| compound | space group | case | functional | remark | result | experiment |
|---|---|---|---|---|---|---|
| Ru6PtNi2 | P-3m1 | - | HSE06 hybrid DFT | - | density of states within about 0.2 eV of the Fermi energy 0.855 states/eV per atom | - |
| ZrCuIn | Cmcm | - | r2SCAN meta-GGA | - | Fermi-level DOS projected onto Zr 4d orbitals (per eV per Zr atom) 1.01; Fermi-level DOS projected onto Cu 3d orbitals (per eV per Cu atom) 0.084; Fermi-level DOS projected onto In 5s orbitals (per eV per In atom) 0.014; Fermi-level DOS projected onto In 5p orbitals (per eV per In atom) 0.16 | - |
| BaRhIn2 | Cmcm | - | PET-OMAD-S (machine-learned potential) | - | average volume per atom 25.3 Å³/atom | - |
| EuPdPt | Imma | - | r2SCAN meta-GGA | - | shortest Pt–Pt bond length 2.73 angstrom; d_NN(Pd–Pt) 2.74 angstrom; d_NN(Eu–Pt) 3.20 angstrom | - |
| skippenite (Bi2Se2Te) | - | - | r2SCAN+D3(BJ) | - | calculated largest energy gap near the Fermi level 1.002 eV; calculated occupied-unoccupied gap 1.002 eV | Bi2Se2Te (alloy, R-3m): band gap 0.25 eV (ARPES at 10-80 K) |
| Pt3B2 | R-3c | - | r2SCAN meta-GGA | - | density of states at the Fermi level 0.13 per eV per atom | - |
| NaSrBiCl6 | P-31c | - | r2SCAN+rVV10 | - | energy above hull (E_hull) 38 meV per atom; crystal binding energy relative to isolated atoms 3.46 eV per atom; density ρ 3.37 g/cm3; E_form (SOC) -1.914 eV per atom | - |
| Co2FeAl0.5Si0.5 | Fm-3m | random alloy | r2SCAN meta-GGA | - | formation energy -0.43 eV per atom | - |
| GdCo2Ni2B | Cmmm | - | r2SCAN meta-GGA | - | total magnetic moment per atom 0.78 μB/atom | - |
| GdCuO3 | R-3c | - | SevenNet-0 (machine-learned potential) | - | average volume per atom 11.2 Å³/atom | - |
| HfSi2GeO8 | Immm | - | PET-MAD-S 1.6+D3(BJ) (machine-learned potential) | - | lowest optical-branch frequency at the BZ center (negative for an imaginary mode) 81.63 1/cm; average lattice thermal conductivity at 300 K 11.65 W/mK; mean κ_lat of the monoisotopic crystal at T = 300 K 11.82 W/mK | - |
| ScTiAl6 | P4/mmm | - | r2SCAN meta-GGA | - | formation energy -0.45 eV per atom | - |
| MgCoF5 | P21/c | - | r2SCAN+U shifted to the HSE06 gap | - | refractive index n_c at 589 nm 1.51; refractive index at 589 nm normal to the bc plane 1.57; refractive index n along [010] at λ = 589 nm 1.59 | - |
| ScAu4Si2 | Cmmm | - | r2SCAN meta-GGA | - | D(E_F) with spin-orbit interaction 0.30 per eV per atom | - |
| NiIr2Ga3 | P4/mmm | - | r2SCAN meta-GGA | - | 400–700 nm absorption cross section per volume of a sphere in water in the small-particle limit 18 μm²/μm³; 700–1350 nm absorption cross section per volume of a sphere in water in the small-particle limit 5.5 μm²/μm³ | - |
| Zr5Ru | C2/m | - | r2SCAN meta-GGA | - | interband ε_2 at 3 eV 17; interband ε_2 at 5 eV 10 | - |
| Sc5CoAl4 | P4/mmm | - | r2SCAN meta-GGA | - | rigidity modulus 46.7 GPa; elastic modulus (E) 118 GPa; transverse contraction ratio 0.27; density ρ 3.51 g/cm3; hydrostatic bulk modulus 83.6 GPa; universal anisotropic index 5.4 | - |
| Mg14InSn | P4/mmm | neutral magnesium monovacancy (site 3 of 5), 32 atoms/cell | mBEEF | - | density of states within about 0.4 eV of the Fermi energy 0.403 states/eV per atom | - |
| amorphous S-Te-Ge (22 at.% Te and 19 at.% Ge, balance S) | - | - | r2SCAN+rVV10 | a learned potential made the glass | density ρ 3.432 g/cm3; elastic modulus (E) 15.951 GPa; average coordination number 2.423; average bond length 2.320 angstrom; energy of formation from the elements -0.115 eV per atom | - |
| amorphous Si60Y40 oxynitride with 38% N | - | - | a learned potential | - | density ρ 3.863 g/cm3; atomic density (N) 77.446 atoms/nm³; average coordination number of the cations 5.041 | - |
| ordered Sr0.5Ca0.5Bi2 | Pm | - | r2SCAN+rVV10 | - | mean Bader charge on strontium atoms 1.34 e; mean Bader charge on calcium atoms 1.37 e; mean Bader charge on bismuth atoms -0.68 e | - |
| Ra2HfS4 | I4/mmm | - | r2SCAN+rVV10 shifted to the HSE06 gap | - | long-wavelength refractive index 2.45; high-frequency dielectric constant 5.99; refractive index at a wavelength of 589 nm 2.64; birefringence in the long-wavelength limit 0.048; birefringence (λ = 589 nm) 0.070; direct absorption edge (α = 1 μm⁻¹) 1.92 eV | - |
| GaAlAs2 | R-3m | - | r2SCAN meta-GGA | - | average volume per atom 18.7 Å³/atom | - |
| BeAg2SnSe4 | I-4 | (100) surface, t_film = 11.8 Å | HSE06 hybrid DFT | - | calculated bandgap energy 0.00 eV | - |